Computed values

Cs<sub>2</sub>KAsO<sub>4</sub> in P2<sub>1</sub>/m by DFT-r2SCAN -> bulk-to-shear modulus ratio 2.43, longitudinal acoustic velocity 3.27 km/s, sound velocity v<sub>T</sub> (shear mode) 1.69 km/s, Debye sound velocity v<sub>D</sub> 1.89 km/s, Θ<sub>D</sub> 202 K, minimum lattice thermal conductivity 0.48 W/m·K
Li6Ge2O7 in P21/c by DFT-r2SCAN -> bulk-to-shear modulus ratio 1.86, longitudinal acoustic velocity 6.53 km/s, sound velocity v<sub>T</sub> (shear mode) 3.66 km/s, Debye sound velocity v<sub>D</sub> 4.07 km/s, Θ<sub>D</sub> 562 K, minimum lattice thermal conductivity 1.7 W/m·K
AuF<sub>2</sub> in Immm by r2SCAN+rVV10 -> bulk-to-shear modulus ratio 2.99, longitudinal acoustic velocity 2.68 km/s, sound velocity v<sub>T</sub> (shear mode) 1.29 km/s, Debye sound velocity v<sub>D</sub> 1.45 km/s, Θ<sub>D</sub> 173 K, minimum lattice thermal conductivity 0.47 W/m·K
Sr<sub>2</sub>AuZn<sub>4</sub>Ge<sub>3</sub> in P-4m2 by DFT-r2SCAN (remark: metallic, and in good metals electrons carry most of the heat) -> bulk-to-shear modulus ratio 2.19, longitudinal acoustic velocity 3.95 km/s, sound velocity v<sub>T</sub> (shear mode) 2.11 km/s, Debye sound velocity v<sub>D</sub> 2.35 km/s, Θ<sub>D</sub> 257 K, minimum lattice thermal conductivity 0.61 W/m·K
NaCl-type TmSb by r2SCAN+rVV10 (remark: metallic, and in good metals electrons carry most of the heat) -> bulk-to-shear modulus ratio 1.55, longitudinal acoustic velocity 3.88 km/s, sound velocity v<sub>T</sub> (shear mode) 2.29 km/s, Debye sound velocity v<sub>D</sub> 2.53 km/s, Θ<sub>D</sub> 248 K, minimum lattice thermal conductivity 0.51 W/m·K; vs experiment: Debye temperature = 237 K
Hf2CuP in P21/m by DFT-r2SCAN (remark: metallic, and in good metals electrons carry most of the heat) -> bulk-to-shear modulus ratio 1.63, longitudinal acoustic velocity 5.14 km/s, sound velocity v<sub>T</sub> (shear mode) 2.99 km/s, Debye sound velocity v<sub>D</sub> 3.31 km/s, Θ<sub>D</sub> 388 K, minimum lattice thermal conductivity 0.96 W/m·K
wurtzite-derived Zn<sub>3</sub>MoN<sub>4</sub> by DFT-r2SCAN -> bulk-to-shear modulus ratio 2.50, longitudinal acoustic velocity 6.42 km/s, sound velocity v<sub>T</sub> (shear mode) 3.28 km/s, Debye sound velocity v<sub>D</sub> 3.67 km/s, Θ<sub>D</sub> 476 K, minimum lattice thermal conductivity 1.4 W/m·K
Ru2PdGa3 in Cmmm by DFT-r2SCAN (remark: metallic, and in good metals electrons carry most of the heat) -> bulk-to-shear modulus ratio 2.19, longitudinal acoustic velocity 5.62 km/s, sound velocity v<sub>T</sub> (shear mode) 2.99 km/s, Debye sound velocity v<sub>D</sub> 3.35 km/s, Θ<sub>D</sub> 416 K, minimum lattice thermal conductivity 1.1 W/m·K
CaRuSi in P4/nmm by DFT-r2SCAN (remark: metallic, and in good metals electrons carry most of the heat) -> bulk-to-shear modulus ratio 1.51, longitudinal acoustic velocity 5.40 km/s, sound velocity v<sub>T</sub> (shear mode) 3.20 km/s, Debye sound velocity v<sub>D</sub> 3.55 km/s, Θ<sub>D</sub> 389 K, minimum lattice thermal conductivity 0.89 W/m·K
cubic PbZrO<sub>3</sub> by DFT-r2SCAN -> bulk-to-shear modulus ratio 2.00, longitudinal acoustic velocity 5.96 km/s, sound velocity v<sub>T</sub> (shear mode) 3.27 km/s, Debye sound velocity v<sub>D</sub> 3.64 km/s, Θ<sub>D</sub> 446 K, minimum lattice thermal conductivity 1.2 W/m·K
SrFePdAl<sub>5</sub> in Imm2 by DFT-r2SCAN (remark: metallic, and in good metals electrons carry most of the heat) -> bulk-to-shear modulus ratio 1.53, longitudinal acoustic velocity 5.67 km/s, sound velocity v<sub>T</sub> (shear mode) 3.35 km/s, Debye sound velocity v<sub>D</sub> 3.71 km/s, Θ<sub>D</sub> 417 K, minimum lattice thermal conductivity 0.98 W/m·K
Ta<sub>6</sub>PtSb in Pm-3 by DFT-r2SCAN (remark: metallic, and in good metals electrons carry most of the heat) -> bulk-to-shear modulus ratio 2.82, longitudinal acoustic velocity 4.41 km/s, sound velocity v<sub>T</sub> (shear mode) 2.16 km/s, Debye sound velocity v<sub>D</sub> 2.43 km/s, Θ<sub>D</sub> 277 K, minimum lattice thermal conductivity 0.71 W/m·K
AlN in R3m by DFT-r2SCAN -> bulk-to-shear modulus ratio 1.58, longitudinal acoustic velocity 10.9 km/s, sound velocity v<sub>T</sub> (shear mode) 6.38 km/s, Debye sound velocity v<sub>D</sub> 7.07 km/s, Θ<sub>D</sub> 964 K, minimum lattice thermal conductivity 2.8 W/m·K; vs experiment: AlN (P63mc): longitudinal speed of sound = 10.4 km/s, mean speed of sound = 7.092 km/s (single crystal, average of measured single-crystal elastic constants); AlN (wurtzite, P63mc): transverse speed of sound = 6333 m/s, Debye temperature = 962 K (for T < 300 K)
CaRh<sub>5</sub>P<sub>2</sub> in Immm by DFT-r2SCAN (remark: metallic, and in good metals electrons carry most of the heat) -> bulk-to-shear modulus ratio 2.86, longitudinal acoustic velocity 5.61 km/s, sound velocity v<sub>T</sub> (shear mode) 2.74 km/s, Debye sound velocity v<sub>D</sub> 3.08 km/s, Θ<sub>D</sub> 369 K, minimum lattice thermal conductivity 1.0 W/m·K
ScPtGa in Pnma by DFT-r2SCAN (remark: metallic, and in good metals electrons carry most of the heat) -> bulk-to-shear modulus ratio 3.58, longitudinal acoustic velocity 4.31 km/s, sound velocity v<sub>T</sub> (shear mode) 1.95 km/s, Debye sound velocity v<sub>D</sub> 2.19 km/s, Θ<sub>D</sub> 253 K, minimum lattice thermal conductivity 0.68 W/m·K
CaFeRuP<sub>2</sub> in I-4m2 by DFT-r2SCAN (remark: metallic, and in good metals electrons carry most of the heat) -> bulk-to-shear modulus ratio 1.22, longitudinal acoustic velocity 6.03 km/s, sound velocity v<sub>T</sub> (shear mode) 3.77 km/s, Debye sound velocity v<sub>D</sub> 4.16 km/s, Θ<sub>D</sub> 498 K, minimum lattice thermal conductivity 1.2 W/m·K